trigonal Ti2PtS3Se3 [#156] / rVV10 / computed band gap 0.00 eV
triclinic C12H10Dy2O16 [#2], missing oxygen atom (v_O), site 2i at 0.02 0.82 0.51 / DD-RSH-CAM (remark: 4f levels left out) / transition level (0/+2) above E_v 3.38 eV / transition level (0/+2) below E_c 3.20 eV
tetragonal Y4CoPd3 [#123] / DFT (r2SCAN) / net spin moment 0.00 μB/atom
cubic RhAsS [#198] / DFT (LDA) / computed band gap 1.13 eV [experiment: RhAsS (phase not stated): band gap = 1.2 eV]
zincite (zinc oxide), missing oxygen atom paired with a substitutional sulfur impurity at the oxygen site (v_O–S_O) / hybrid DFT (HSE06) (remark: shallow levels aren't counted) / highest stable charge state q_max 2 e / minimum stable charge 0 e
cubic nickel digermanide (NiGe2) [#225], neutral hydrogen interstitial defect (H_i), 24-atom cell, Ge-rich / PET-OMat-S (machine-learned potential) / formation enthalpy 1.15 eV
B1 lithium hydride, missing hydrogen atom (v_H) / r2SCAN with HSE06 band edges / ZPL energy for hole capture by the 0 charge state 2.82 eV / structural relaxation energy after a defect of charge 0 captures a hole 0.90 eV / average phonon energy ⟨ħω⟩ for hole trapping at a defect of charge 0 101 meV / Huang–Rhys factor S (lower bound, hole capture, q = 0) 9.0 / crossing-point barrier for nonradiative multiphonon hole capture by the center in charge state 0 1.01 eV / photoluminescence peak energy for radiative recombination of a valence-band hole with the defect in charge state 0 1.91 eV
hexagonal lithium peroxide [#194], start: r²SCAN / GW (G0W0 from r2SCAN) / computed band gap 6.15 eV [experiment: optical gap = 3.0 eV (powder, 295 K, UV/Vis diffuse reflectance)]
orthorhombic Y3Pd3Zn8 [#71] / DFT (r2SCAN) / formation energy from the elements -0.56 eV atom⁻¹
Ag2In3 [P-3m1] / DFT (r2SCAN) / lowest q = 0 optical phonon frequency ν_opt (minus sign if imaginary) 45.93 cm⁻¹
Hg2CdSeS2 [Imm2] / the study of doping limits (r2SCAN, against HSE06's band edges) / E_F − E_V at the p-type doping limit 0.18 eV / depth of the n-type pinning level below the bottom of the conduction band -0.81 eV
TbZnSn2 [P4/nmm] / DFT (r2SCAN) / volume 23.2 Å³/atom
ScRhSb [Pnma] / DFT (r2SCAN) / average net Bader charge per Sc atom 1.59 e / average net Bader charge per Rh atom -1.17 e / average net Bader charge per Sb atom -0.42 e
orthorhombic YRhGe2 [#71] / DFT (r2SCAN) / computed band gap 0.00 eV
tetragonal Ti2Ni2In [#136] / DFT (r2SCAN) / n(Ti 3d) per atom summed over filled states 2.9 / mean energy of the filled titanium 3d states measured from the Fermi level -1.96 eV / n(Ni 3d) per atom summed over filled states 8.8 / mean energy of the filled nickel 3d states measured from the Fermi level -2.30 eV / n(In 5s) per atom summed over filled states 1.2 / mean energy of the filled indium 5s states measured from the Fermi level -6.47 eV
trigonal Ga9NAs8 [#157], neutral missing gallium atom (v_Ga) (site 1 of 4), 36-atom cell / r2SCAN+D3(BJ)-ATM / computed occupied-unoccupied gap 0.000 eV
monoclinic TaPt3 [#11] / DFT (r2SCAN) / DOS(E_F) (with SOC) 0.31 per eV per atom / atomization energy per atom with SOC 6.49 eV atom⁻¹
monoclinic V2O3F3 [#8] / r2SCAN+U+rVV10 / in-plane electron effective mass 1.2 mₑ / m*_DOS (electrons) 3.3 mₑ / effective conduction band density of states (300 K) 1.5e+20 per cm³ / ΔE to next CB (same spin) 0.25 eV / hole effective mass m_p* 5.5 mₑ / in-plane effective mass of holes 3.7 mₑ
monoclinic FeCo4 [#12] / DFT (r2SCAN) / modulus of rigidity (G) 109 GPa / elastic modulus (E) 276 GPa / ν 0.27 / density 8.70 g/cc / bulk modulus B 203 GPa / universal anisotropy index A^U 0.98
K2TiSi6O15 [Cc] / DFT (r2SCAN) / EFG V_zz (Ti) -0.84 ×10²¹ V/m² / η_Q(Ti) 0.51 / unsigned quadrupole coupling constant (QCC) of Ti 5.04 MHz / position of the highest-frequency peak in the titanium NQR spectrum 1.05 MHz
rhombohedral Rb2SnTe3O12 [#166] / r2SCAN shifted to the HSE06 gap / n_⊥c (λ = 589 nm) 1.84 / real part of the refractive index for E ∥ c at 589 nm 1.87
monoclinic Rb2Bi2US6 [#12] / r2SCAN+rVV10 / maximum spin moment within an atomic sphere 1.91 μB
TiV2C [Cmcm] / DFT (r2SCAN) / formation energy from the elements -0.42 eV atom⁻¹
SrCuAgSi2 [I-4m2] / DFT (r2SCAN) / interband ε_2 at 0.5 eV 18 / interband ε_2 at 0.75 eV 20 / interband ε_2 at 1 eV 14 / interband ε_2 at 1.25 eV 11 / interband ε_2 at 1.5 eV 9.6 / interband ε_2 at 2 eV 7.6
tetragonal Ni9AuSb2 [#123] / SevenNet-l3i5 (machine-learned potential) / lowest q = 0 optical phonon frequency ν_opt (minus sign if imaginary) 66.65 cm⁻¹
rhombohedral Ag3NSeO3 [#161], substitutional nickel impurity at the silver site (Ni_Ag), in equilibrium with the phases into which the crystal would decompose / r2SCAN with HSE06 band edges / charge-state +1 formation energy (E_F at the VB maximum) 0.55 eV / charge-state 0 formation energy (E_F at the VB maximum) 1.92 eV / charge-state -1 formation energy (E_F at the VB maximum) 4.27 eV
Rb3PmAc2Se6 [C2/m] / hybrid DFT (HSE06) (remark: 4f levels left out) / computed smallest valence-to-conduction band separation at the same k-point 3.30 eV
monoclinic C6H18Si2Te [#15] / HSE06+D3 / computed lowest direct bandgap 5.087 eV
hexagonal SrGa5 [#191] / DFT (r2SCAN) / bulk modulus K 48 GPa
monoclinic Ca2ScRuO6 [#14] / r2SCAN shifted to the HSE06 gap / computed energy difference ΔE (absorption onset minus band gap) 0.53 eV / E_onset (direct absorption, α = 10/μm) 2.94 eV / absorption coefficient at 589 nm from direct transitions 0.00 per μm / ideal solar conversion efficiency of a 0.5 micron thick PV cell without phonon-assisted absorption 7.0 %
tetragonal Ca4GeP4 [#137], at 600 K / DFT (r2SCAN) / 50% quantile of the κ_L-weighted phonon frequency distribution 49 cm⁻¹ / 90% quantile of the κ_L-weighted phonon frequency distribution 147 cm⁻¹
rhombohedral Ca4Cu3Ag3Ga2 [#166], 1 + 1 superlattice / DFT-PBEsol / volume 19.1 Å³/atom